Simulation summary

Hf3Sr4O10 (space group I4/mmm, no. 139), at 15 GPa / rSCAN / hole mass (harmonic mean over directions): 1.319 m_e
Au4Cu15Ge (space group P4/mmm, no. 123) / r2SCAN / states at the Fermi level: 0.32 per eV per atom
TiMg4O5 (space group C2/m, no. 12) / r2SCAN+U / calculated band gap: 1.45 eV
In2Zn5S8 (space group I-4m2, no. 119), at a temperature of 300 K / r2SCAN / median free path (heat carriers): 150 nm / median speed (heat carriers): 2.5 km/s / median lifetime (heat carriers): 57 ps
C24H28Cl4N4O4Pt (space group P-1, no. 2) / r2SCAN+rVV10 / mean Bader charge (N): -0.96 e / mean Bader charge (H): 0.10 e / mean Bader charge (Pt): 1.23 e / mean Bader charge (C): 0.23 e / mean Bader charge (O): -0.98 e / mean Bader charge (Cl): -0.45 e
Rh2Si2Se (space group P2_1, no. 4) / r2SCAN+rVV10 / volume: 17.7 Å³/atom
Cu3Pr3Sb4 (space group I-43d, no. 220) / r2SCAN / mean electron effective mass: 0.25 m_e
Sr7Hf(BO3)6 (space group R-3), electrons / r2SCAN + SOC / highest power factor over relaxation time (300 K): 3.1 ×10¹⁰ W/(m K² s) / highest power factor over relaxation time (600 K): 6.7 ×10¹⁰ W/(m K² s) / highest power factor over relaxation time (900 K): 8.5 ×10¹⁰ W/(m K² s)
NaUTiO5 (space group C2/c) / r2SCAN+U / electron mass (at 5° from c): 3.0 m_e / electron mass (at 5° from the normal to the bc plane): 3.8 m_e / electron mass (along b): 6.3 m_e
SrHfAs2O8 (space group C2/m, no. 12), valence-band holes / r2SCAN + SOC / Seebeck coefficient at 300 K (doping 1e+18 per cm³): 743 μV/K / Seebeck coefficient at 300 K (doping 1e+19 per cm³): 545 μV/K / Seebeck coefficient at 300 K (doping 1e+20 per cm³): 347 μV/K / Seebeck coefficient at 300 K (doping 1e+21 per cm³): 156 μV/K
Al2NiRu2(1 1 0) surface (space group I4mm, no. 107), 4.2 Å thin film / r2SCAN / density of states within about 0.2 eV of the Fermi level: 0.790 states/eV per atom
BeY2O4 (space group Pnma, no. 62) / HSE06 / volume: 13.0 Å³/atom; vs lab value: volume 12.98 Å³/atom (diffraction)
As2OS2 (space group P4/nmm, no. 129) / rev-vdW-DF2 (remark: doubtful: it includes the strain energy of another functional's geometry) / formation energy: -0.43 eV/atom
I-WCu2S4 / r2SCAN+rVV10 / shear modulus: 21.5 GPa / Young's modulus: 52.7 GPa / Poisson ratio: 0.22 / density: 4.96 g/cm³ / hydrostatic bulk modulus: 24.7 GPa / universal anisotropy index: 2.7
BiBO3 (space group P2_1/c, no. 14), tin replacing bismuth (SnBi) / r2SCAN with HSE06 band edges / zero phonon line (electron capture at charge 0): 2.54 eV / relaxation energy (electron capture at charge 0): 1.27 eV / mean phonon energy (electron capture at charge 0): 61 meV / lower bound on the Huang Rhys factor (electron capture at charge 0): 20.9 / classical barrier to nonradiative capture (electron capture at charge 0): 0.32 eV / emission peak if radiative (electron capture at charge 0): 1.28 eV
MnNpBr6 (space group R-3) / r2SCAN+U+rVV10 / energy above hull: 12 meV/atom / density: 5.28 g/cm³ / formation energy with spin-orbit coupling: -1.454 eV/atom
orthorhombic ZnSb(1 1 1) surface / r2SCAN+rVV10 / surface energy: 0.55 J/m2
SrCo2Ga2B (space group P4/mmm) / r2SCAN / absorption of a small sphere in water (400 to 700 nm): 14 μm²/μm³ / absorption of a small sphere in water (700 to 1350 nm): 8.7 μm²/μm³
amorphous Sb44In18Te38 / r2SCAN+rVV10 (remark: a learned potential made the glass) / density: 6.071 g/cm³ / Young's modulus: 28.3 GPa / mean coordination: 3.06 / mean bond length: 2.905 Å / formation energy: -0.0651 eV/atom
P63/mmc Hf(0001) on P-4m2 CdZnTe2(100) [zincblende (110)] / r2SCAN+rVV10 (remark: this method failed a lab check: work of separation) / work of separation: 1.95 J/m²
Cr3Mn3O8 (space group C2/m, no. 12) / r2SCAN+U / shear modulus: 61.0 GPa / Young's modulus: 164 GPa / Poisson ratio: 0.35 / density: 4.90 g/cm³ / hydrostatic bulk modulus: 180 GPa / universal anisotropy index: 0.65
RhTi3C2 (space group P6_3/mmc, no. 194) / r2SCAN / volume: 11.9 Å³/atom
PdCoO2 on InAlP2(001) / r2SCAN / interface energy: -3.16 J/m²
Mg3Tl2Cl8 (space group C2/m, no. 12) / HSE06 / calculated band gap: 5.12 eV